Formula	Space group	Functional	Remark	Pugh ratio (K/G)	Speed of longitudinal sound waves [km/s]	v_t [km/s]	v_m [km/s]	T_D [K]	Glass limit of κ_lat [W/m·K]	experiment
orthorhombic Hg2CdTe2Se	Cmc2_1	r²SCAN+rVV10	-	3.55	2.95	1.34	1.51	140	0.31	-
cubic Ca12Zn6Al	Im-3	r2SCAN	metallic, and in good metals electrons carry most of the heat	1.76	4.30	2.45	2.72	261	0.53	-
AuAl	Pnma	r2SCAN	metallic, and in good metals electrons carry most of the heat	4.25	3.77	1.60	1.80	208	0.58	-
hieratite (K2SiF6)	-	r2SCAN	-	2.09	3.79	2.05	2.28	279	0.74	-
orthorhombic K2Li14Pb3O14	Immm	r2SCAN	-	1.88	5.40	3.01	3.36	447	1.3	-
trigonal Ba6PdCu	P-31c	r2SCAN	metallic, and in good metals electrons carry most of the heat	1.89	2.29	1.28	1.42	113	0.19	-
monoclinic Ti2NiPtSn2	Pm	r2SCAN	-	2.11	5.15	2.78	3.10	349	0.85	-
rhombohedral La8P3NTe4	R-3m	r²SCAN+rVV10	metallic, and in good metals electrons carry most of the heat	1.79	4.52	2.55	2.84	275	0.56	-
monoclinic PbCu(SO4)(OH)2	P2_1/m	r²SCAN+rVV10	-	2.53	3.82	1.94	2.18	290	0.86	-
tetragonal Y2MgPt3Ge4	P-4m2	r2SCAN	metallic, and in good metals electrons carry most of the heat	3.18	4.28	2.01	2.26	254	0.66	-
tetragonal Pt6GaSn	I-42m	r2SCAN	metallic, and in good metals electrons carry most of the heat	3.08	4.18	1.99	2.24	267	0.73	-
monoclinic Ba3Zn4Ga2	C2/m	r2SCAN	metallic, and in good metals electrons carry most of the heat	3.36	2.95	1.36	1.53	151	0.35	-
tetragonal YPdIn5	P4/mmm	r2SCAN	metallic, and in good metals electrons carry most of the heat	2.48	3.73	1.91	2.14	223	0.51	-
tetragonal Ag5Au4	I4/mmm	r2SCAN	metallic, and in good metals electrons carry most of the heat	4.51	3.38	1.40	1.58	182	0.51	-
tetragonal YMg4Rh5	P4/mmm	r2SCAN	metallic, and in good metals electrons carry most of the heat	2.10	5.23	2.82	3.15	374	0.96	-
monoclinic K3VO(CO3)(O2)2	Cm	r2SCAN	-	2.18	4.39	2.34	2.62	318	0.84	-
monoclinic RhPtCu2	C2/m	r2SCAN	metallic, and in good metals electrons carry most of the heat	2.53	4.97	2.52	2.83	356	1.0	-
Ta6NiAu	Pm-3	r2SCAN	metallic, and in good metals electrons carry most of the heat	2.33	4.53	2.37	2.65	306	0.78	-
β-Dy2B4O9	-	r2SCAN	-	1.81	6.85	3.87	4.30	613	1.9	-
rhombohedral Pt3AlB	R-3c	r2SCAN	metallic, and in good metals electrons carry most of the heat	4.00	4.44	1.92	2.17	270	0.81	-
ThBe13	Fm-3c	r2SCAN	metallic, and in good metals electrons carry most of the heat	0.94	8.32	5.52	6.04	837	2.3	Debye temperature = 618 K (from the heat capacity)
hexagonal Hf3NiPt2Zn3	P-62m	r2SCAN	metallic, and in good metals electrons carry most of the heat	3.40	4.13	1.90	2.14	251	0.68	-
tetragonal Rh2PdZn4	I4/mmm	r2SCAN	metallic, and in good metals electrons carry most of the heat	2.17	5.22	2.79	3.11	377	0.99	-
Sr3Ca	Pmmm	r2SCAN	metallic, and in good metals electrons carry most of the heat	2.02	3.01	1.64	1.83	145	0.25	-
Mg5Ti	Pmma	r2SCAN	metallic, and in good metals electrons carry most of the heat	1.76	6.09	3.46	3.85	414	0.94	-
orthorhombic Y3PtN	Cmcm	r2SCAN	metallic, and in good metals electrons carry most of the heat	3.19	4.40	2.07	2.33	252	0.63	-
orthorhombic GeO	Pca2_1	r²SCAN+rVV10	-	1.13	3.33	2.12	2.33	277	0.67	-
monoclinic Ba3Pt2Bi4	C2/m	r²SCAN+rVV10	metallic, and in good metals electrons carry most of the heat	2.47	2.78	1.42	1.59	148	0.30	-
LiAgHgI4	I-4	r²SCAN+rVV10	-	3.04	2.12	1.01	1.14	103	0.21	-
monoclinic CoIr2Te6	C2/m	r2SCAN	metallic, and in good metals electrons carry most of the heat	1.61	3.96	2.31	2.56	266	0.58	-
monoclinic Ba6GeP2	C2/m	r²SCAN+rVV10	-	2.41	2.90	1.50	1.68	139	0.25	-
tetragonal CaIr4P3	P4/mmm	r2SCAN	metallic, and in good metals electrons carry most of the heat	1.82	5.01	2.82	3.14	377	0.96	-